Calculated properties

When NaInSe<sub>2</sub> [#166] (under biaxial strain of +1.2% in the (0001) plane) is calculated with HSE06@PBE, the calculated electronic band gap is 1.8 eV.
When yttrium titanium boride (YTiB₄) [P6/mmm] is calculated with DFT (r2SCAN), the calculated electronic band gap is 0.0 eV.
When LuBi<sub>2</sub>O<sub>4</sub>Br [#123] is calculated with hybrid DFT (HSE06), the calculated electronic band gap is 2.4 eV.
When half-Heusler LiCdSb is calculated with hybrid DFT (HSE06), the calculated electronic band gap is 1.0 eV.
Experiment gives KTaO3 (Pm-3m) a band gap of 3.5 eV (perovskite). We ran SCAN on KTaO<sub>3</sub> [#221] and found that its calculated electronic band gap is 2.6 eV.
We ran optB86b-vdW on cristobalite-like BPO<sub>4</sub> (under biaxial strain of +1% in the (001) plane) and found that its calculated electronic band gap is 7.5 eV.
When Ru<sub>2</sub>Rh<sub>2</sub>Al<sub>3</sub>Sn<sub>2</sub> [#65] is calculated with DFT (r2SCAN), the calculated electronic band gap is 0.0 eV.
We ran GW (G0W0@PBE) on InBN2 [P-4m2] (-2% biaxial strain in the (001) plane) and found that its calculated electronic band gap is 1.4 eV.
When Li<sub>2</sub>VNbO<sub>6</sub> [#148] (constrained to the Li<sub>2</sub>TaNbO<sub>6</sub> lattice) is calculated with DFT (r2SCAN), the calculated electronic band gap is 1.4 eV.
We ran hybrid DFT (HSE06) on NaBa4Nb3O12 [R3m] and found that its calculated electronic band gap is 4.9 eV.
Experimentally, Al0.5In0.5P (alloy, F-43m) has a smallest direct gap of 2.61 eV (film, 6e+17 carriers per cm³, p-type cladding layer in laser structure, photoreflectance). We ran GW (G0W0@PBEsol) on ordered Al<sub>0.5</sub>In<sub>0.5</sub>P [#115] and found that its calculated electronic band gap is 2.1 eV.
We ran GW (G0W0@r2SCAN) on Li<sub>3</sub>SCl [#186] (start: r²SCAN) and found that its calculated electronic band gap is 6.3 eV.
When ordered Ba<sub>0.5</sub>Sr<sub>0.5</sub>HfO<sub>3</sub> [#63] is calculated with DFT (r2SCAN), the calculated electronic band gap is 4.4 eV.
When unstrained BP (F-43m) is measured, the band gap is 2.0 eV (300 K). When wurtzite BP [#186] (under biaxial strain of -1.2% in the (11-20) plane) is calculated with DFT-PBE, the calculated electronic band gap is 0.8 eV.
We ran DD-RSH-CAM on monazite-type CaSO<sub>4</sub> and found that its calculated electronic band gap is 10.8 eV.
We ran r2SCAN+D3 on Nb2BS2 [R-3m] and found that its calculated electronic band gap is 0.0 eV.
When Os<sub>2</sub>Rh [#63] is calculated with DFT (r2SCAN), the calculated electronic band gap is 0.0 eV.
When Li<sub>4</sub>SrAs<sub>2</sub> [#166] is calculated with hybrid DFT (HSE06), the calculated electronic band gap is 1.5 eV.
When ordered CsBr<sub>0.5</sub>Cl<sub>2.5</sub> [#166] is calculated with DD-r2SCANH with spin-orbit coupling, the calculated electronic band gap is 5.0 eV.
We ran hybrid DFT (HSE06) on NaAgO2 [C2/m] and found that its calculated electronic band gap is 2.2 eV.
We ran hybrid DFT (HSE06) on AgCuThTe<sub>3</sub> [#63] and found that its calculated electronic band gap is 0.7 eV.
We ran DFT (r2SCAN) on CsN<sub>3</sub> [#12] and found that its calculated electronic band gap is 4.8 eV.
We ran DFT (r2SCAN) on ordered Mg<sub>0.5</sub>Cd<sub>0.5</sub>Se [#160] and found that its calculated electronic band gap is 1.9 eV.
When BaGaGeH [#156] (constrained to the SrGaGeH lattice) is calculated with DFT (LDA), the calculated electronic band gap is 0.4 eV.
We ran PBE+U on CdZrO<sub>3</sub> [#148] and found that its calculated electronic band gap is 3.2 eV.
When ordered Mg<sub>0.25</sub>Hg<sub>0.375</sub>Zn<sub>0.375</sub>S [#156] (under biaxial strain of +2% in the (0001) plane) is calculated with HSE06@PBE, the calculated electronic band gap is 1.3 eV.
When Na<sub>2</sub>AgBi<sub>3</sub>S<sub>6</sub> [#12] (under biaxial strain of +1% in the (001) plane) is calculated with DFT (r2SCAN), the calculated electronic band gap is 1.2 eV.
We ran vdW-DF-cx on K2NiF4-type Ca2SiO4 [I4/mmm] (-1% biaxial strain in the (110) plane) and found that its calculated electronic band gap is 4.4 eV.
We ran hybrid DFT (HSE06) on lithium palladium iodide (Li₂PdI₆) [P3̄1m] and found that its calculated electronic band gap is 1.2 eV.
We ran r2SCAN+rVV10 on Rb2Pb3O7 [C2/m] and found that its calculated electronic band gap is 0.5 eV.
We ran DD-RSH-CAM with spin-orbit coupling on Na<sub>2</sub>HgSiS<sub>4</sub> [#82] and found that its calculated electronic band gap is 4.1 eV.
We ran HSE06@PBE on ordered Cd<sub>0.5</sub>Hg<sub>0.5</sub>S [#160] (under biaxial strain of -1.2% in the (0001) plane) and found that its calculated electronic band gap is 1.0 eV.